Formula & Symmetry & System & Method & Remark & Result & observed \\
\hline
BaAg3Sn & I4mm & - & DFT-r2SCAN & - & Re(ε) at 633 nm -1.7; imaginary relative permittivity (2nk) at 633 nm 21 & - \\
Ca-Pd-Ag compound CaPd2Ag4 & I4/mmm, No. 139 & - & DFT-r2SCAN & - & C11 128 GPa; C12 101 GPa; C13 67.0 GPa; C33 170 GPa; C44 25.3 GPa; C66 51.5 GPa & - \\
SrGa2P2 & P2/m & - & DFT-r2SCAN & - & C44 33.7 GPa; C55 41.9 GPa; C66 68.9 GPa; C15 2.1 GPa; C25 6.0 GPa; C35 5.1 GPa & - \\
Ru2Ge & P-62m & - & HISS+SOC & - & DOS within ~0.2 eV of EF 0.252 states/eV per atom & - \\
Ba0.5Pb0.5TiO3/KNbO3 heterojunction on a (001) KNbO3 substrate & - & - & a dielectric-dependent hybrid + SOC & - & valence band discontinuity ΔEv (positive if higher in Ba0.5Pb0.5TiO3) 0.678 eV; calculated band gap of Ba0.5Pb0.5TiO3 2.592 eV; calculated band gap of KNbO3 2.889 eV & - \\
Ti-Ta-V-Ir compound TiTaVIr & F-43m, No. 216 & - & DFT-r2SCAN & - & Ti 3d PDOS at EF (states/eV/Ti atom) 0.59; Ta 5d PDOS at EF (states/eV/Ta atom) 0.39; V 3d PDOS at EF (states/eV/V atom) 0.93; Ir 5d PDOS at EF (states/eV/Ir atom) 0.15 & - \\
Tb-V compound Tb3V & P4/mmm, No. 123 & - & DFT-r2SCAN & - & crystallographic density Dx 7.91 g/cm³; decomposition energy (negative if stable) 208 meV/atom; electronic DOS g(EF) 0.84 per eV per atom & - \\
Ti-Fe-Ga compound Ti5Fe4Ga & P4/mmm, No. 123 & - & DFT-r2SCAN & - & imaginary part of the interband dielectric function at 0.5 eV 58; imaginary part of the interband dielectric function at 0.75 eV 40; imaginary part of the interband dielectric function at 1 eV 32; imaginary part of the interband dielectric function at 1.25 eV 31; imaginary part of the interband dielectric function at 1.5 eV 25; imaginary part of the interband dielectric function at 2 eV 21 & - \\
strontium lead sulfide (Sr2PbS3) & C2/c, No. 15 & - & DFT-HSE06 & - & calculated band-gap energy 3.27 eV & - \\
Cs2HgSe2 & C2/m & - & SevenNet-l3i5 (machine-learned potential) & doubtful & average volume per atom 45.9 Å³/atom & Cs2HgSe2 (Pbam): volume 39.83 Å³/atom (100 K, diffraction) \\
Na2InVF8 & Cmmm & - & r2SCAN + SOC & - & spin magnetization 0.14 T & - \\
CaIr2SiGe & P4/nmm, No. 129 & - & r2SCAN+D3(BJ)-ATM & - & ΔEf -0.86 eV/atom & - \\
Mo-Ir-Zn compound Mo2IrZn & P4/mmm, No. 123 & constrained to the Fe2IrZn lattice & BEEF-vdW & - & DOS within ~0.2 eV of EF 0.771 states/eV per atom; avg. Fermi velocity vF 4.192 10⁵ m/s & - \\
1L-ZrSe2/1L-WS2 & - & - & r2SCAN+rVV10 with HSE06 band edges & this method failed a lab check: barrier for holes & valence band discontinuity ΔEv (positive if higher in WS2) 0.117 eV & - \\
Rb-Na-Ga-Bi compound Rb2NaGaBi2 & Ibam, No. 72 & - & r2SCAN+rVV10 & - & Vzz at the Bi nucleus -53.3 ×10²¹ V/m²; η of the EFG at Bi 0.24; unsigned quadrupole coupling constant (QCC) of Bi 544 MHz; frequency of the uppermost Bi NQR line 90.3 MHz & - \\
H4CoO2F2 & C2/m & - & r2SCAN+SOC & - & maximum atom-resolved spin moment 2.738 Bohr magnetons; max. abs. orbital moment on a single atom 0.106 Bohr magnetons & - \\
Cu2MnSnTe2Se2 & C2, No. 5 & - & r2SCAN+rVV10 & - & first-neighbor distance r(Cu–Se) 2.41 angstrom; first-neighbor distance r(Mn–Se) 2.53 angstrom; first-neighbor distance r(Cu–Te) 2.56 angstrom; first-neighbor distance r(Sn–Se) 2.60 angstrom & - \\
LaPtGe3 & I4mm & - & DFT-PBEsol & - & ΔEf -0.81 eV/atom & - \\
Y-Mg-Ir-Ag compound Y3Mg3Ir2Ag & P-62m, No. 189 & - & DFT-r2SCAN & - & imaginary part of the interband dielectric function at 0.5 eV 84; imaginary part of the interband dielectric function at 0.75 eV 56; imaginary part of the interband dielectric function at 1 eV 43; imaginary part of the interband dielectric function at 1.25 eV 32; imaginary part of the interband dielectric function at 1.5 eV 21; imaginary part of the interband dielectric function at 2 eV 18 & - \\
WO(SO4)2 & P2_1/c, No. 14 & - & r2SCAN+rVV10 & - & calculated band gap energy Eg of the free-standing monolayer 4.22 eV; calculated single-layer band gap including spin-orbit interaction 4.11 eV & - \\
RbCoH4 & C2/m & - & DFT-r2SCAN & - & ⟨q_Bader⟩(Rb) 0.82 e; ⟨q_Bader⟩(Co) 0.51 e; ⟨q_Bader⟩(H) -0.33 e & - \\
AgSbTe & Pnma, No. 62 & (010) slab & r2SCAN+rVV10 & perhaps lowered by a distortion & γ_surf 0.42 J m⁻² & - \\
rubidium gadolinium chloride (Rb2GdCl5) & Pnma, No. 62 & - & r2SCAN+rVV10 & - & rubidium 4p occupation number per atom 6.0; mean energy of the filled rubidium 4p states measured from the valence band edge -8.18 eV; gadolinium 5d occupation number per atom 1.6; gadolinium 4f occupation number per atom 7.1; mean energy of the filled gadolinium 4f states measured from the valence band edge -3.15 eV; chlorine 3p occupation number per atom 5.6 & - \\
sodium thallium protactinium selenide (NaTl2PaSe4) & P2/m, No. 10 & - & r2SCAN+rVV10 & - & thallium 6s occupation number per atom 1.9; mean energy of the filled thallium 6s states measured from the valence band edge -4.54 eV; thallium 6p occupation number per atom 0.9; protactinium 6d occupation number per atom 2.8; protactinium 5f occupation number per atom 1.7; mean energy of the filled protactinium 5f states measured from the valence band edge -1.40 eV & - \\
Na-Au-Ga compound NaAu2Ga4 & Pnma, No. 62 & - & DFT-r2SCAN & - & Vzz at the Na nucleus 0.37 ×10²¹ V/m²; η of the EFG at Na 0.32; unsigned quadrupole coupling constant (QCC) of Na 0.919 MHz; frequency of the uppermost Na NQR line 0.467 MHz & - \\
BiAuOS & P2_1, No. 4 & - & DFT-r2SCAN & - & energy above hull (E_hull) 83 meV/atom; cohesive energy (E_coh) 3.51 eV/atom; crystallographic density Dx 8.76 g/cm³; E_form (SOC) -0.517 eV/atom & - \\
Ti-Nb-Ru compound TiNbRu2 & Fm-3m, No. 225 & - & DFT-r2SCAN & metallic, and in good metals electrons carry most of the heat & κe (Wiedemann–Franz, 300 K) 16 W/(m·K); B/G 2.96; longitudinal sound velocity 6.08 km s⁻¹; shear wave velocity 2.94 km s⁻¹; average speed of sound 3.30 km s⁻¹; Debye characteristic temperature 398 K; κph,min 1.1 W/(m·K) & - \\
Y-Co-Ga compound Y2Co2Ga3 & C2/m, No. 12 & - & DFT-r2SCAN & - & Vzz at the Y nucleus -7.15 ×10²¹ V/m²; η of the EFG at Y 0.49; Vzz at the Co nucleus -2.71 ×10²¹ V/m²; η of the EFG at Co 0.45; unsigned quadrupole coupling constant (QCC) of Co 27.5 MHz; frequency of the uppermost Co NQR line 5.78 MHz & - \\
double perovskite La2ZnTiO6 & - & absolute temperature 300 K & DFT-r2SCAN & - & force from third-order IFCs as % of that from second-order IFCs at classical thermal displacements 15; percentage contribution of four-phonon processes to the scattering of heat-carrying phonons 6; percent of lattice heat conduction due to interband phonon tunneling 16 & - \\
NbVO5 & Ama2 & - & HLE16 & - & mean electronic dielectric constant ε∞ 3.659; orientationally averaged refractive index in the long-wavelength limit 1.913 & - \\
ordered YSc0.5Al0.5N2 & C2/m, No. 12 & [010] axis strained by +2%, remaining dimensions unchanged & DFT (LDA) & - & strain energy per atom 5.275 meV/atom; uniaxial tensile stress (negative in compression) 7.054 GPa & - \\
Fm-3m Al(100) on Cmce Ba2PdF6(100) & - & - & r2SCAN+rVV10 & this method failed a lab check: work of separation & separation work 1.01 J m⁻² & - \\